Computed values

Crystal; Space group; Case; Functional; Remark; Result; experimental value
non-crystalline AsSe (atomic ratio As:Se = 6:94); -; -; r²SCAN+rVV10; a learned potential made the glass; "harmonic heat capacity (500 K) 0.311 J/(g K); harmonic heat capacity (600 K) 0.313 J/(g K)"; -
Pd2VTe6; Pnnm; -; r²SCAN+rVV10; -; "field gradient Vzz (Pd) -0.68 ×10²¹ V/m²; field gradient's asymmetry (Pd) 0.11; quadrupole coupling size (Pd) 10.9 MHz; highest NQR line (Pd) 3.26 MHz; field gradient Vzz (V) -3.15 ×10²¹ V/m²; field gradient's asymmetry (V) 0.05"; -
Ca3N2; R-3c; Tb on Ca's site, in the growth that favours it most; r²SCAN with HSE06 band edges; further charges may be stable; formation energy with Fermi level in mid gap -0.08 eV; -
N-wollastonite (NO₂SiY); C2/c, No. 15; vacant silicon site, at (0.22, 0.46, 0.12), Wyckoff 8f; r²SCAN with HSE06 band edges; "further charges may be stable; By its imaginary polar vibration the perfect crystal would distort at 0 K, and these numbers are for the undistorted form"; "unpaired electrons (charge +2) 0.00; unpaired electrons (charge -1) 1; unpaired electrons (charge -2) 0.00; unpaired electrons (charge -4) 0.00"; -
C₁₀F₇In₄; P1, No. 1; ISPIN = 1; r²SCAN+rVV10; -; volume 13.4 Å³ per atom; -
N substituting for Si at the PtSi(001)/Si(001) interface; -; 0.84 × 10¹⁴ atoms per square centimeter; r²SCAN; "another sort of site lies lower; the Fermi level reaches a band edge; an idealized interface; this method failed its lab check"; "electron barrier 0.79 eV; hole barrier -0.01 eV"; -
IrPtSi₂; Pmc2₁, No. 26; -; r²SCAN; -; "elastic constant (C11) 316 GPa; elastic constant (C12) 161 GPa; elastic constant (C13) 125 GPa; elastic constant (C22) 350 GPa; elastic constant (C23) 127 GPa; elastic constant (C33) 433 GPa"; -
CuAt; F-43m; -; PBEsol+SOC; -; volume 29.6 Å³ per atom; -
LuNi₄Sb₂Y; P3̄m1, No. 164; 2/2 superlattice; MS-PBEl; -; density of states within about 0.4 eV of the Fermi level 0.601 states/eV per atom; -
Cd₃Cs₂Te₄; Ibam, No. 72; -; r²SCAN+rVV10; -; volume 37.9 Å³ per atom; volume 37.08 Å³/atom (diffraction)
Cl₃HRb₄; Cmmm, No. 65; substitutional tellurium on the chlorine site (site 1 of 2), 1/12 substitution; r²SCAN; -; "net spin moment of the cell 0.999 μB; largest spin moment on one atom 0.422 μB"; -
CmVO₃; Pnma, No. 62; -; r²SCAN+U; -; "energy above hull 0.0 meV/atom; density 9.72 g/cm³; net moment 5 μB per formula unit; formation energy with spin-orbit coupling -3.122 eV/atom"; -